V$_2$Sr$_4$O$_9$ [P$\bar{3}$c1] / r²SCAN / mean Bader atomic volume of strontium: 17.0 Å3 / mean Bader atomic volume of vanadium: 6.5 Å3 / mean Bader atomic volume of oxygen: 14.6 Å3
Ru$_2$Ge [Pnma] / r²SCAN / mean density of states in a window of roughly ±0.4 eV centred on E$_F$: 0.819 states/eV per atom
Al$_2$Mo$_3$Si$_4$ [C2] / r²SCAN / mean density of states in a window of roughly ±0.2 eV centred on E$_F$: 0.467 states/eV per atom
CuK$_2$ [P6/mmm] / rMS-RPBEl / volume per atom: 41 Å^3/atom
HfAu [P4/nmm], (101) surface, ending in half a plane of Hf over Au / r²SCAN / vacuum work function: 3.9 eV
lead metaniobate [P$\bar{3}$] / r²SCAN / density: 6.21 g/cm^3 / E$_{hull}$ (compound itself excluded from the hull): 20 meV atom⁻¹ / energy of cohesion: 6.20 eV/atom [observed: PbNb2O6 (phase not stated): density 6.6 g/cm³ (298 K)]
GaIrBa$_2$N [P4/mmm] / r2SCAN+rVV10 / N(E$_F$): 0.46 per eV per atom
EuCo2P2 [I4/mmm] / r²SCAN / lightness (L*): 75 / CIELAB a*: -4 / yellowness (b*): 9 / metric chroma C*$_{ab}$: 10
EuKPSe$_4$ [P2$_1$/m] / r2SCANh / calculated band gap: 1.1 eV [observed: optical gap 1.88 eV (at an unstated temperature)]
CuPt$_4$Pd [P4/mmm] / r²SCAN / volume per atom: 15 Å^3/atom
GaIn$_5$I$_6$ [C2/m] / r2SCAN+rVV10 / calculated smallest valence-to-conduction band separation at the same k-point: 1.24 eV / calculated band gap including spin-orbit coupling: 1.16 eV
ZnMnO2 [P3m1], (11-20) surface / r2SCAN+U / VBM depth below vacuum: 5.0 eV
Mg$_2$SbO$_6$As [Cmcm] / r²SCAN (remark: has imaginary modes) / min. phonon freq. (imag. as negative): -29 cm-1 / ω$_{max}$: 996 cm-1 / maximum ω$_{LO}$(Γ): 990 cm-1
PdNi$_2$Ta [I4/mmm] / r²SCAN / electric field gradient (EFG) V$_{zz}$ at tantalum nuclei: 0.34 ×10²¹ V/m² / asymmetry parameter of the electric field gradient at Ta: 0.00 / magnitude of the Ta quadrupole coupling constant: 25.8 MHz / highest pure quadrupole resonance frequency of tantalum: 5.53 MHz / electric field gradient (EFG) V$_{zz}$ at nickel nuclei: -1.80 ×10²¹ V/m² / asymmetry parameter of the electric field gradient at Ni: 0.00
La (111)/YOF (0001) stack / r2SCAN+rVV10 (remark: this method failed a lab check: a work of adhesion's change between two substrates) / work of separation (WoS): 0.84 J m⁻² / min(W$_{sep}$, 2γ_metal): 0.84 J m⁻² / wetting angle: 91 degrees
Zn$_5$MoHf$_6$ [Cmmm] / r²SCAN / volume per atom: 18 Å^3/atom
ordered LaSb$_{0.75}$As$_{0.25}$ [Pm$\bar{3}$m] / LDA (VWN) (remark: doubtful: it includes the strain energy of another functional's geometry) / energy relative to the composition-weighted average of LaSb and LaAs in their Fm$\bar{3}$m forms: 33.57 meV atom⁻¹
In$_9$Ni$_4$Pr$_{11}$ [Cmmm] / r²SCAN / N(E$_F$): 0.59 per eV per atom
InAuHf [F$\bar{4}$3m] / HSE / calculated band gap: 0.6 eV
ScNiPtIn [F-43m] / r²SCAN / indium 5s occupation number per atom: 1.2 / occupied In 5s band center relative to the Fermi level: -6.70 eV / indium 5p occupation number per atom: 2.6 / occupied In 5p band center relative to the Fermi level: -3.47 eV
CuZrSi$_2$ [P4/nmm] / HSE / volume per atom: 15 Å^3/atom
Na8UO6 [R-3] / r2SCAN+rVV10 / average phonon frequency ⟨ω⟩: 257 cm-1 / T$_D$ derived from the average phonon frequency: 492 K / largest phonon DOS gap: 47 cm-1 / zero-point vibrational energy (ZPVE): 47.7 meV atom⁻¹ / specific heat at constant volume at 298 K: 0.626 J g⁻¹ K⁻¹
kotulskite (PdTe) [P63/mmc] / r²SCAN / shear elastic modulus: 19.1 GPa / elastic modulus (E): 54.1 GPa / Poisson's ratio ν: 0.41 / density: 8.94 g/cm^3 / B: 105 GPa / elastic anisotropy (universal index): 0.65 [observed: density 9.18 g/cm³ (kotulskite, nickeline type)]
MnZrGe, (001)-oriented film, about 14 Å thick (on the ordered crystal's own axes) / HSEsol / total magnetic moment per atom: 0.9 Bohr magnetons per atom
LiGeSbTe$_3$ [P2$_1$/m] / HSE / calculated band gap: 1.0 eV
Zn$_6$CuPd$_5$ [Cmmm] / r²SCAN / intensity reflection coefficient at 450 nm: 46 % / intensity reflection coefficient at 550 nm: 57 % / intensity reflection coefficient at 633 nm: 68 % / intensity reflection coefficient at 650 nm: 69 %
CdScTlF$_6$ [P312] / PET-MAD-S 1.6 (machine-learned potential) / arithmetic mean of the Voigt and Reuss shear moduli: 10.29 GPa / Young's modulus (Voigt–Reuss–Hill average): 27.85 GPa / elastic constant C$_{11}$: 62.95 GPa / elastic constant C$_{12}$: 43.78 GPa / elastic constant C$_{13}$: 21.22 GPa / elastic constant C$_{33}$: 27.99 GPa
In$_2$AuCuS$_4$ [Fmm2], at 300 K / r²SCAN / κ$_{lat}$: 2.8 W/m·K / k$_L$ (no isotope scattering): 2.9 W/m·K / polycrystalline lattice thermal conductivity (100 nm grain size): 1.9 W/m·K / phonon thermal diffusivity: 1.7 mm²/s / volumetric specific heat at constant volume: 1.67 MJ/(m³ K) / heat-capacity-weighted relative anharmonic linewidth (% of phonon frequency): 2.3
wurtzite ZnS [P63mc] / G0W0 with spin-orbit coupling / calculated band gap: 3.8 eV [observed: band gap 3.91 eV (2H, 2 K, gap at Gamma)]
AlPdTe$_2$ [R3m] / r2SCAN+rVV10 / density of states at the Fermi energy including spin-orbit interaction: 0.40 per eV per atom
Bi$_2$Ca$_4$N [I4/mmm] / r2SCAN+rVV10 / avg. Bader charge (Ca): 1.38 e / avg. Bader charge (Bi): -1.80 e / avg. Bader charge (N): -1.94 e
SnMnSe$_4$ [C2/m] / LDA / volume per atom: 22 Å^3/atom